zinc-blende InP [F-43m]; r²SCAN and r²SCAN+rVV10; largest linear electro-optic coefficient: 2.79 pm/V; largest EO figure of merit n³r: 83.4 pm/V; largest electro-optic n³r normalised to the permittivity along the field: 6.67 pm/V; refractive index (RI): 3.102 [experiment: refractive index 3.5 (bulk)]
LaZrIn2 [Pmmm]; r²SCAN; bare plasma frequency ω_pl: 3.63 eV; √⟨v_F²⟩: 4.84 ×10⁵ m/s; ρλ: 20.5 ×10⁻¹⁶ Ω m²; ω_p,min: 2.99 eV; maximum Drude plasma frequency: 4.35 eV; figure of merit ρλ along the optimal transport axis: 14.8 ×10⁻¹⁶ Ω m²
calcium tin nitride Ca₂SnN₂ [Cmce]; r²SCAN; calculated density: 4.40 g cm⁻³; formation energy with respect to competing phases: -21 meV/atom; crystal binding energy relative to isolated atoms: 4.23 eV atom⁻¹; density of states at the Fermi level: 0.04 per eV per atom
BaMgRhIn2 [P4/mmm]; r²SCAN; Ba magnetic moment: 0.12 Bohr magnetons; Rh magnetic moment: 0.19 Bohr magnetons
YMoON [Pnma], no spin; r²SCAN; computed energy band gap: 0.00 eV
silver bromide AgBr₃ [R3̄m]; PET-OMat-S+D3(BJ) (machine-learned potential); mean atomic volume: 30.4 A^3/atom
Co2GaGe [Fm-3m], double counting: fixed, bands: r2scan, kelvin: 600; r²SCAN+DMFT at 600 K with a fixed double counting; resistivity change with the assumed scattering rate scaled by 0.1: 68 %
eta-Ti3N2 [R-3m]; r²SCAN+SOC; E_f: -1.68 eV atom⁻¹
strontium iron niobium oxide Sr₂FeNbO₆ [Fm3̄m], (111) facet, terminated by a half-occupied layer of Fe over SrO₃, from the bulk band edges; r²SCAN+U; E_vac − E_CBM: 1.96 eV
praseodymium erbium sulfide PrEr₃S₆ [P2₁/m]; r²SCAN shifted to the HSE06 gap (remark: 4f levels left out); computed E_onset − E_g: 0.68 eV; direct absorption edge (α = 10 μm⁻¹): 3.86 eV; coefficient of direct absorption for 589 nm light: 0.052 per μm; photovoltaic efficiency limit of a 0.5 μm film from direct optical transitions: 10.2 %
magnesium cadmium selenide MgCdSe₂ [P3m1]; r²SCAN+rVV10; minimum magnesium–selenium bond distance d_min: 2.57 Å; minimum cadmium–selenium bond distance d_min: 2.63 Å
Y₆C₂O₃N [C2/m]; r²SCAN; 4d orbital population per Y atom (occupied states): 1.7; centroid of the occupied Y 4d PDOS (E_F = 0): -3.54 eV; 2p orbital population per C atom (occupied states): 3.4; centroid of the occupied C 2p PDOS (E_F = 0): -2.09 eV; 2p orbital population per O atom (occupied states): 4.9; centroid of the occupied O 2p PDOS (E_F = 0): -5.59 eV
Cs2NaGdSb2 [Ibam]; r²SCAN+rVV10; computed energy band gap: 1.46 eV
La₂AgGa intermetallic [P4/mmm]; r²SCAN; volume scaling exponent of the magnetic moment: -0.50; bulk modulus B: 54.0 GPa
La2AuZn3Ge4 [P-4m2]; r²SCAN; average QTAIM atomic volume of La: 22.6 Å³; average QTAIM atomic volume of Au: 23.5 Å³; average QTAIM atomic volume of Zn: 15.3 Å³; average QTAIM atomic volume of Ge: 21.5 Å³
zinc-blende BP [F-43m]; PBEsol; mean atomic volume: 11.6 A^3/atom [experiment: volume 11.68 Å³/atom (diffraction)]